orthorhombic La3SiTe2 (Immm, No. 71)
functional: r²SCAN+rVV10
formation energy relative to the convex hull: 15 meV/atom
cohesive energy per atom: 5.31 eV/atom
DOS(E_F): 0.37 per eV per atom
bare Sommerfeld coefficient: 5.28 mJ/(mol K²)
volumetric mass density: 5.91 g/cm³
spin-orbit-corrected formation energy per atom: -1.558 eV/atom

orthorhombic MnFe (Cmmm, No. 65), -2.4% biaxial strain in the (010) plane
functional: PBEsol+DMFT
Sommerfeld coefficient: 13.760 mJ/(mol K²)

orthorhombic Ca3LaPd2 (Pmc2_1, No. 26)
functional: r²SCAN
formation energy relative to the convex hull: 58 meV/atom
cohesive energy per atom: 3.57 eV/atom
DOS(E_F): 0.75 per eV per atom
bare Sommerfeld coefficient: 10.56 mJ/(mol K²)
volumetric mass density: 4.70 g/cm³

monoclinic Mn2P2S7 (C2, No. 5)
functional: r²SCAN
phonon entropy at 50 K: 37 J/(mol K)
phonon entropy at 100 K: 104 J/(mol K)
phonon entropy at 200 K: 220 J/(mol K)
phonon entropy at 298 K: 308 J/(mol K)
phonon entropy at 600 K: 484 J/(mol K)
phonon entropy at 1000 K: 620 J/(mol K)

rhombohedral NiIn2SnO6 (R3, No. 146)
functional: r²SCAN+U
phonon entropy at 50 K: 11 J/(mol K)
phonon entropy at 100 K: 45 J/(mol K)
phonon entropy at 200 K: 124 J/(mol K)
phonon entropy at 298 K: 194 J/(mol K)
phonon entropy at 600 K: 346 J/(mol K)
phonon entropy at 1000 K: 468 J/(mol K)

rock-salt nickel(II) oxide (NiO)
functional: harmonic phonons (r²SCAN+U, with PBEsol+U's Born charges)
r2SCAN+U top-to-bottom frequency ratio of the first phonon gap (1 if gapless): 1.03
phonon zero-point energy E_ZP from r2SCAN with a Hubbard U correction: 60.5 meV/atom
vibrational entropy at 298 K (r2SCAN+U): 37.0 J/(mol K)
r2SCAN+U harmonic constant-volume heat capacity at 298 K: 40.2 J/(mol K)
harmonic volumetric heat capacity at 298 K (r2SCAN+U): 3.65 MJ/(m³·K)
observed: standard entropy 9.08 cal/(mol K) (298.15 K, low-temperature calorimetry), heat capacity 44.4 J/(mol K) (at 298.15 K, from several heat-capacity studies)

tetragonal ZrTiSi (I4/mmm, No. 139), -1.2% biaxial strain in the (001) plane
functional: PBEsol+DMFT
Sommerfeld coefficient: 7.746 mJ/(mol K²)

orthorhombic Hf2MoN3 (Immm, No. 71)
functional: PBEsol+DMFT
Sommerfeld coefficient: 5.604 mJ/(mol K²)

orthorhombic Ti3MoGa2 (Cmmm, No. 65)
functional: PBEsol+DMFT
Sommerfeld coefficient: 5.250 mJ/(mol K²)

trigonal TiRe2S4Se2 (P3m1, No. 156), at 4 GPa
functional: PBEsol+DMFT
Sommerfeld coefficient: 18.171 mJ/(mol K²)

monoclinic Zr3CoGa (C2/m, No. 12)
functional: r²SCAN
formation energy relative to the convex hull: 147 meV/atom
cohesive energy per atom: 5.23 eV/atom
DOS(E_F): 0.94 per eV per atom
bare Sommerfeld coefficient: 11.05 mJ/(mol K²)
volumetric mass density: 6.93 g/cm³

tetragonal ScZn12 (I4/mmm, No. 139)
functional: r²SCAN
formation energy relative to the convex hull: 0.0 meV/atom
cohesive energy per atom: 1.83 eV/atom
DOS(E_F): 0.19 per eV per atom
bare Sommerfeld coefficient: 5.7 mJ/(mol K²)
volumetric mass density: 7.22 g/cm³